Task: estimate the PBEsol result for trigonal Cd1 Ge1 O6 Te1 (P312).
Answer: average volume per atom 12 Å^3/atom

Q: What does r²SCAN+rVV10 give for C16H18ClNO3 (P-1)?
A: The average volume per atom is 9 Å^3/atom.

Q: What does r²SCAN+rVV10 give for Sr3Br5Cl (P2/m)?
A: The average volume per atom is 37 Å^3/atom.

Task: estimate the r2SCAN result for monoclinic K3 Na2 O6 Tc1 (C2/m).
Answer: average volume per atom 14 Å^3/atom

Q: What does r²SCAN+rVV10 give for triclinic Al1 Cl7 Se1 (P1)?
A: The average volume per atom is 26 Å^3/atom.
As measured, Al1 Cl7 Se1 (P1) has a volume of 28.02 Å³/atom (diffraction).

Q: What does r2SCAN give for LiCrO3F (C2/m)?
A: The average volume per atom is 14 Å^3/atom.

Task: estimate the HSE06 result for tetragonal B1 Ga3 P4 (P4̄m2) (+0.75% biaxial strain in the (001) plane).
Answer: average volume per atom 18 Å^3/atom

Q: What does PBEsol+D3 give for orthorhombic As2 Ga3 In1 Sb2 (Amm2) (at 2 GPa)?
A: The average volume per atom is 26 Å^3/atom.

Task: estimate the r2SCAN result for tetragonal Cr1 Si2 Ti2 (P4/mbm).
Answer: average volume per atom 14 Å^3/atom

Q: What does r²SCAN+rVV10 give for orthorhombic Bi2Se3 (Pnma)?
A: The average volume per atom is 28 Å^3/atom.
In experiments on it, the volume is 28.11 Å³/atom (diffraction).

Task: estimate the MACE-MPA-0 (machine-learned potential) result for tetragonal Fe2 Ge2 La1 (I4/mmm) (-0.8% uniaxial strain along [100]).
Answer: average volume per atom 18 Å^3/atom

Q: What does SevenNet-0 (machine-learned potential) give for antiperovskite Cr₃PtN (remark: not the ground state)?
A: The average volume per atom is 11 Å^3/atom.